DFT results

Calculations on Nb3B4 (Immm) (-1% biaxial strain in the (100) plane) with DFT (LDA) yield a volume of 10.0 Å3/atom. Measurements on unstrained Nb3B4 (Immm) find a volume of 10.97 Å³/atom (diffraction).

Calculations on Cu2Rh4B3 (Amm2) with DFT (r2SCAN) yield a volume of 11.0 Å3/atom.

Calculations on Au10ZnAg (C2/m) with HSE03 yield a volume of 17.4 Å3/atom.

With DFT (r2SCAN), we obtain for Ge9C (R3m) (-0.8% uniaxial strain along [0001]) a volume of 20.6 Å3/atom.

With DFT (r2SCAN), we obtain for GaIn2La3 (P-3m1) (+0.75% uniaxial strain along [11-20]) a volume of 29.7 Å3/atom.

With DFT (PBEsol), we obtain for ordered ZnTe0.25S0.25Se0.5 (Cm) (+2.4% uniaxial strain along [010]) a volume of 23.0 Å3/atom.

Calculations on NdBO3 (R-3c) with DFT (r2SCAN) yield a volume of 13.3 Å3/atom. In the lab, NdBO3 (P-1) shows a volume of 12.10 Å³/atom (293 K, diffraction).

Calculations on TiK2PoS2 (Cmcm) with r²SCAN+rVV10 yield a volume of 28.8 Å3/atom.

With r²SCAN+rVV10, we obtain for ordered NbTe1.25S0.75 (Cm) a volume of 24.7 Å3/atom.

With DFT (r2SCAN), we obtain for Nb6BaK5O18 (P4/mmm) a volume of 13.0 Å3/atom.

Calculations on Al3Nb4 (P6/mmm) with DFT (r2SCAN) yield a volume of 16.8 Å3/atom.

With DFT (r2SCAN), we obtain for NiFeTi6 (I4/mmm) a volume of 15.1 Å3/atom.